Computed values

| Crystal | Symmetry | System | Functional | Remark | Result | lab value |
|---|---|---|---|---|---|---|
| LaTeF | P-6m2 | - | DFT (r2SCAN) | - | first-neighbor distance r(La–F) 2.49 Å; first-neighbor distance r(La–Te) 3.37 Å | - |
| FeRh(110)/TiNiSn(110) stack | - | - | r2SCAN+rVV10 | - | minimum distance across the interface d$_{min}$ 2.47 Å; interface dipole (ID) 0.70 eV | - |
| MgHf$_{8}$ | I4/mmm, tetragonal | - | DFT (r2SCAN) | - | Hf 5d contribution to N(E$_{F}$) in states per eV per Hf atom 0.67 | - |
| Hf$_{3}$ZrO$_{8}$ | I-42m, tetragonal | - | DFT (r2SCAN) | - | average on-site harmonic force constant for hafnium 337 N/m; average on-site harmonic force constant for zirconium 332 N/m; average on-site harmonic force constant for oxygen 228 N/m | - |
| Ir$_{2}$Co$_{5}$ | R-3m, rhombohedral | substitutional Rh impurity at the Co site (RhCo) (site 2 of 3), 20% Rh doping | DFT-LDA | - | average DOS within approximately ±0.4 eV of the Fermi level 1.471 states/eV per atom; spin polarisation of the electronic states near the Fermi level -10.74 %; net magnetic moment of the simulation cell (spin only) 5.798 μ_B; maximum site-projected spin moment 1.470 μ_B | - |
| Sn$_{2}$Ge$_{3}$SeTe$_{4}$ | R3m, rhombohedral | (11-20)-oriented surface, slab thickness = 4.3 Å | DFT (PBEsol) | - | surface electron affinity χ 3.91 eV | - |
| C | Fd-3m, cubic | Ge-S pair (GeC–SC) | DFT (r2SCAN) | - | (1+/2+) level relative to the valence band maximum 1.74 eV; (0/1+) level relative to the valence band maximum 2.91 eV; (1−/0) level relative to the valence band maximum 4.32 eV | - |
| amorphous Al62Hf38 oxynitride with 19% N | - | - | r2SCAN+rVV10 | a learned potential made the glass | high-frequency dielectric constant 3.86; ε$_{s}$ 13.5 | - |
| AlVO$_{4}$ | F-43m, cubic | - | G0W0+BSE | - | binding energy E$_{bind}$ of the lowest momentum-direct exciton 2.853 eV; optical gap (lowest bright exciton) 4.742 eV; index of refraction at 589 nm (excitons included) 1.605 | - |
| BC8 Ge | - | - | DFT (PBEsol) | - | calculated band gap 0.00 eV | - |
| CuNi$_{2}$(PO$_{4}$)$_{2}$ | P-1, triclinic | - | r2SCAN+U | - | per-atom electron population of the occupied Cu(3d) states 9.2; centroid of the occupied Cu 3d PDOS (E$_{VBM}$ = 0) -3.40 eV; per-atom electron population of the occupied Ni(3d) states 8.2; centroid of the occupied Ni 3d PDOS (E$_{VBM}$ = 0) -2.48 eV; per-atom electron population of the occupied P(3p) states 1.0; centroid of the occupied P 3p PDOS (E$_{VBM}$ = 0) -5.44 eV | - |
| Cs$_{2}$RuClBr$_{5}$ | I4mm, tetragonal | - | DFT (r2SCAN) | - | lowest zone-center optical phonon frequency (negative if imaginary) -37.59 cm⁻¹ | - |
| Pb3SnSe4 | R-3m | -3% biaxial strain in the (0001) plane, other dimensions held | GFN1-xTB (tight binding) | - | E$_{strained}$ − E$_{unstrained}$ 30.16 meV per atom; average in-plane normal stress (+ tensile, − compressive) -6.775 GPa | - |
| Pd$_{2}$CuSn | Fm-3m, cubic | - | DFT (r2SCAN) | - | ε″ (interband, 3 eV) 5.1; ε″ (interband, 5 eV) 6.0 | - |
| amorphous SiO$_{2}$/largely crystalline HfO$_{2}$ with a mixed oxide layer of 75% Sr and 25% Nb | - | - | DFT (r2SCAN) | a learned potential made the glass | gate threshold voltage shift -0.974 V; added stack thickness Δt 2.668 Å; excess energy per cation over the crystalline oxide -1.006 eV | - |
| ScAgGa | P-62m | - | MACE-MPA-0 (machine-learned potential) | - | bulk modulus B 79 GPa | - |
| Li$_{2}$AcAlSe$_{3}$S | Cm, monoclinic | - | hybrid DFT (HSE06) | - | calculated minimum direct energy gap 3.328 eV; directionally averaged hole effective mass (harmonic mean) 0.619 m₀ | - |
| amorphous Hf48Y25La18Al9 oxide | - | - | r2SCAN+rVV10 | a learned potential made the glass | glass-limit thermal conductivity at room temperature from Cahill's formula 0.87 W/mK; high-temperature amorphous limit of thermal conductivity (Cahill–Pohl) 0.96 W/mK; longitudinal wave velocity 4.76 km/s; transverse sound velocity 2.51 km/s | - |
| gahnite (ZnAl$_{2}$O$_{4}$) | - | -2.25% [111] uniaxial strain | DFT (PBEsol) | without LO-TO splitting | highest phonon wavenumber at q = 0 (without LO–TO splitting) 763 cm⁻¹ | unstrained ZnAl2O4 (Fd-3m): highest zone-centre phonon 758 cm⁻¹ (single crystal, Raman) |
| layered LiCrO$_{2}$ | R-3m, rhombohedral | -0.8% [0001] uniaxial strain | HSE03 | not the ground state | maximum site-projected spin moment 2.869 μ_B | unstrained LiCrO2 (R-3m): ordered moment 2.68 μB (for Cr, neutron diffraction) |
| CdZnSe2 | P-4m2 | - | DFT (r2SCAN) | - | ΔE$_{f}$ -0.79 eV per atom | - |
| Fe$_{3}$Co$_{5}$ | Fmmm, orthorhombic | - | DFT (r2SCAN) | - | unscreened plasma energy of the conduction electrons 7.43 eV; position of the lowest plasmon resonance 6.88 eV; localised surface plasmon Q factor (−ε$_{1}$/ε$_{2}$) for 633 nm light 0.10; α$_{s}$ (opaque sample) 34 %; fraction of daylight transmitted by a 10-nm-thick film 24 %; width of the energy range where the principal components of Re ε differ in sign 0.00 eV | - |
| amorphous Zn$_{0.74}$Hf$_{0.15}$Sn$_{0.11}$O$_{1.26}$ | - | - | r2SCAN+rVV10 | a learned potential made the glass; this method failed its lab check; its conductivities tend to be low | k$_{AF}$ (T = 600 K) 0.909 W/mK | - |
| Ba$_{2}$SrCaS$_{4}$ | P2/m, monoclinic | - | DFT (r2SCAN) | - | ΔE$_{f}$ -2.43 eV per atom | - |
| HfFe$_{4}$B$_{4}$ | P4$_{2}$/nmc, tetragonal | - | DFT (r2SCAN) | - | magnitude of m$_{s}$(Fe) with SOC 0.83 μ_B | - |
| Li$_{3}$Tb$_{2}$DyS$_{6}$ | C2/m, monoclinic | - | r2SCAN shifted to the HSE06 gap | 4f levels left out | direct absorption edge (α = 1 μm⁻¹) 3.81 eV; calculated onset energy in excess of the band gap E$_{g}$ 1.00 eV; direct absorption edge (α = 10 μm⁻¹) 3.88 eV; direct optical absorption coefficient α at λ = 589 nm 0.00 per μm; photovoltaic efficiency limit of a 0.5 μm film from direct optical transitions 0.2 % | - |
| interface between V(110) and Nb$_{2}$C(01−11) | - | - | r2SCAN+rVV10 | - | reversible work per unit area to separate the interface into two free surfaces 4.67 J/m2; adhesion work (no more than twice the surface energy of the metal) 4.67 J/m2; wetting angle 53.3 degrees; interface distance d$_{int}$ 1.69 Å | - |
| WMo$_{2}$Fe | Cmmm, orthorhombic | - | DFT (r2SCAN) | - | N(E$_{F}$) including spin-orbit coupling 0.51 per eV per atom | - |
| La$_{8}$IrAs$_{3}$Te$_{4}$ | R-3m, rhombohedral | - | r2SCAN+rVV10 | - | d ln M/d ln V 2.89; K 61.9 GPa | - |
| SrRuCoAs$_{2}$ | I-4m2, tetragonal | - | DFT (r2SCAN) | - | average DOS within approximately ±0.2 eV of the Fermi level 0.379 states/eV per atom; unscreened plasma energy averaged over polarisation directions 3.189 eV; intraband plasma energy for polarisation parallel to the basal plane 3.607 eV; free-carrier plasma energy in the c direction 2.116 eV; ⟨ρλ⟩ (orientational average) 22.32 10⁻¹⁶ Ω m²; product of resistivity and electron mean free path in the ab plane 18.49 10⁻¹⁶ Ω m² | - |
| Hg$_{2}$GaBi$_{5}$ | Cm, monoclinic | - | PET-OMat-S (machine-learned potential) | - | ΔE$_{f}$ 0.11 eV per atom | - |
| C15 HfCo2 | Fd-3m | - | r2SCAN+rVV10 | - | mean atomic volume 13.5 Å^3/atom | volume 13.68 Å³/atom (diffraction) |